Calculated properties

| Crystal | Space group | Case | Method | Remark | Theoretical VBM–CBM gap [eV] | expt. |
|---|---|---|---|---|---|---|
| KTeO3 | Ima2 | - | DFT-r2SCAN | - | 1.98 | - |
| Ba2NBr | R-3m | - | DFT-HSE06 | - | 1.96 | - |
| Hg2BaRb2F4 | C2/m | - | DFT-HSE06 | - | 2.17 | - |
| hafnium trisulfide (HfS3) | P21/m | - | an optimally tuned hybrid with spin-orbit coupling | - | 2.26 | optical gap = 2.8 eV (ZrSe3 type, optical absorption) |
| RuNi | R-3m | using the NiCu cell parameters | DFT-r2SCAN | - | 0.00 | - |
| PtRb2Si2 | P-3m1 | - | HSE06@PBE | - | 0.41 | - |
| ThLaI6 | I4/m | - | DFT-HSE06 | - | 0.83 | - |
| Ga3FeO6 | Pm | - | DFT-HSE06 | - | 3.25 | Ga1.5Fe0.5O3 (alloy, C2/m): band gap = 2.78 eV (film, doped, optical transmission) |
| Mn2RbAsS | Cmcm | - | DFT-HSE06 | - | 2.17 | - |
| Nb7Sr4Na5O24 | R3 | - | DD-r²SCANH with spin-orbit coupling | - | 5.09 | - |
| Mn3ZnO2Cl4 | C2 | - | r²SCAN+U+rVV10 | - | 2.71 | - |
| HgZnS4C4N4 | I-4 | - | DFT-HSE06 | - | 3.64 | - |
| GaNaCs2P2 | Ibam | - | DD-r²SCANH with spin-orbit coupling | - | 2.52 | - |
| scheelite-type calcium tungsten oxide | - | - | r²SCANh | - | 5.53 | - |
| GdLiO2 | R-3m | - | DFT-r2SCAN | - | 4.70 | - |
| hexagonal sodium phosphide | - | biaxially strained by -1% in the (0001) plane | HSE06@PBE | - | 1.19 | - |
| Hf2PbBaO6 | Imm2 | - | DFT-HSE06 | - | 4.89 | - |
| SnCuNi | I4mm | using the NiCuAl cell parameters | BLYP | - | 0.00 | - |
| Sr2Cu2O5 | Aem2 | - | DFT-r2SCAN | - | 0.00 | - |
| cubic magnesium germanide | - | external pressure of 1.5 GPa | DFT-PBE | doubtful: the gap is so narrow that the bands may be crossed or inverted | 0.13 | Mg2Ge (CaF2 type, Fm-3m) at ambient pressure: band gap = 0.57 eV (indirect, optical) |
| SnAu2Y | Fm-3m | - | DFT-PBEsol | - | 0.00 | - |
| ThSe2 | P-62m | - | DFT-HSE06 | - | 0.53 | - |
| CdAs2 | Pna21 | - | DFT-HSE06 | - | 1.65 | CdAs2 (I4122): band gap = 1.0 eV (298 K) |
| fluorite-type SiO2 | Fm-3m | - | HSE06@PBE | - | 3.65 | SiO2 (quartz, P3121): band gap = 9.0 eV (approximate) |
| MgSe | P42/mnm | - | HSEsol | - | 3.54 | MgSe (zinc blende, F-43m): band gap = 4.05 eV (300 K) |
| MgLi2Cl4 | Cmmm | - | DFT-HSE06 | - | 7.29 | - |
| TiI3Br | Pc | - | DFT-HSE06 | - | 1.95 | - |
| B2 W0.5Mo0.5 | Pm-3m | - | DFT (LDA) | - | 0.00 | - |
| α-beryllia | - | - | HSE06@PBE | - | 9.52 | band gap = 10.6 eV (wurtzite) |
| Ni2EuP2 | I4/mmm | - | DFT-r2SCAN | - | 0.00 | band gap = 0 eV (ThCr2Si2 type, a metal, no gap) |
| rubidium calcium bromide (RbCaBr3) | Pnma | - | r²SCAN+rVV10 | - | 5.39 | - |
| AlCuCs2Cl6 | I-42m | - | DFT-HSE06 | - | 4.59 | - |